First-principles data

tetragonal F4Li2Mn3O2 (space group P-4m2) by r2SCAN+U → V/N 11.7 Å³ per atom
orthorhombic B3BeCo (space group Pmn21) by DFT-r2SCAN → V/N 7.6 Å³ per atom
cubic Cs2Mg2Mo3O12 (space group P213) by DFT-r2SCAN → theoretical E_gap 4.73 eV
2H-SnS2 (space group P-3m1), at 6 GPa by PET-OMat-S+D3(BJ) (machine-learned potential) → V/N 19.7 Å³ per atom
orthorhombic B2GaTi3 (space group Pmm2) by DFT-r2SCAN → theoretical E_gap 0.00 eV
Rb2W4O13 (space group P21/c) by a symmetry test for piezoelectricity → absolute c-axis piezoelectric strain coefficient d33 0.0 pC/N, largest squared coupling factor of the longitudinal thickness mode 0.0 %, maximum longitudinal piezoelectric strain coefficient 0.0 pC/N, maximum longitudinal piezoelectric stress coefficient 0.00 C m⁻², max. clamped-film piezoelectric constant e31,f 0.00 C m⁻², highest longitudinal piezoelectric g constant 0 mV m/N
monoclinic CaCu2Sr3 (space group Pm) by DFT-r2SCAN → E_form -0.03 eV atom⁻¹
monoclinic AuSe4TaTl2 (space group C2) by vdW-DF-cx → energy above the lowest-energy combination of other phases 36 meV atom⁻¹
hexagonal Lu (space group P63/mmc), uniaxially strained by -1% along [0001] by PET-OMAD-S (machine-learned potential) → V/N 26.9 Å³ per atom; vs measured: unstrained Lu (P63/mmc): volume = 29.50 Å³/atom (diffraction)
zinc-blende ZnS (space group F-43m) by DFT-HSE06 → theoretical E_gap 3.49 eV; vs measured: band gap = 3.8 eV (cubic, single crystal)
cubic PtRb2 (space group Fm-3m) by r2SCAN+rVV10 → mass density 5.19 g/cm3, energy above the lowest-energy combination of other phases 157 meV atom⁻¹, cohesive energy of the solid 2.55 eV atom⁻¹
tetragonal Au2CdTh2 (space group P4/mbm) by DFT-r2SCAN → V/N 25.6 Å³ per atom
C15 Ir2Sr by DFT-PBE → density of states N(E) averaged over approximately EF ± 0.2 eV 1.008 states/eV per atom
CdSb2O6 (space group P-31m) by optB86b-vdW → mass density 6.39 g/cm3, energy above the lowest-energy combination of other phases -49 meV atom⁻¹
cubic AlRu2W (space group Fm-3m) by r2SCAN+SOC → density of states N(E) averaged over approximately EF ± 0.2 eV 0.977 states/eV per atom, ⟨vF⟩ 2.268 10⁵ m/s
Ba2GdUO6 (space group Fm-3m) by DFT-r2SCAN → theoretical E_gap 1.91 eV
monoclinic Br3LuSe2W (space group C2) by r2SCAN+rVV10 → theoretical EP at the smallest direct gap 3.01 eV
monoclinic AlGa3In2N6 (space group Cm) by BLYP → theoretical smallest valence-to-conduction band gap at the same k-point 0.864 eV
LiPt (space group P63/mmc) by DFT-PBEsol → intrinsic resistivity at 300 K 4.3 μΩ·cm
3R-MoSSe (space group R3m), 2D sheet, 5-layer slab by PBE+D3(BJ) → cleaving energy 0.68 J/m²
orthorhombic AgLiS (space group Cmme) by DFT-r2SCAN → magnetic moment 0.00 Bohr magnetons per atom
Ba2NBr (space group R-3m) by DFT-PBEsol → lowest ω_opt(Γ) (< 0 if imaginary) 60.48 cm^-1
tetragonal BrFYb (space group P4/nmm) by DFT-HSE06 → theoretical Eg^dir 3.23 eV
tetragonal Ir2P2Y (space group I4/mmm) by DFT-PBE → V/N 15.8 Å³ per atom
CsPb2BrF4 (space group P4/mmm) by r2SCAN+rVV10 → E_form -2.42 eV atom⁻¹
As4Te3S3 (space group P21) by r2SCAN, of the electrons alone, at long wavelengths → optical refractive index 3.010, birefringence Δn 0.871
CaCN2 (space group R-3m), +1.5% biaxial strain in the (0001) plane by DFT-r2SCAN (remark: without LO-TO splitting) → highest Γ-point phonon frequency 2090 cm^-1; vs measured: unstrained CaCN2 (R-3m): highest zone-centre phonon = 2031 cm⁻¹ (powder, IR absorption)
tetragonal LiPS4Zn (space group I-4), external pressure of 3 GPa by DFT-PBEsol → lattice parameter along the a axis 5.549 Å, unit-cell parameter c 8.730 Å, mass density 2.861 g/cm3, average nearest-neighbour interatomic distance 2.120 Å, minimum first-shell distance around S 2.043 Å, longest S bond length in the first coordination shell 2.334 Å; vs measured: LiPS4Zn (I-4) at ambient pressure: a = 5.738, c = 8.914 Å (diffraction)
triclinic I2Mo2Se (space group P1), ISPIN = 1 by DFT-r2SCAN → mass density 6.04 g/cm3, cohesive energy of the solid 3.77 eV atom⁻¹
Sc2HfFe6 (space group I41/amd), transition: Curie by PBE force theorem → force-theorem Weiss temperature 1300 K, magnon bandwidth from the magnetic force theorem 550 meV, spin-wave stiffness D from the magnetic force theorem 637 meV Å²
rhombohedral AlCrLi2O4 (space group R-3m) by r2SCAN+U → E_form -2.69 eV atom⁻¹
rhombohedral HgInNb3Ti3 (space group R3) by DFT-r2SCAN → V/N 18.1 Å³ per atom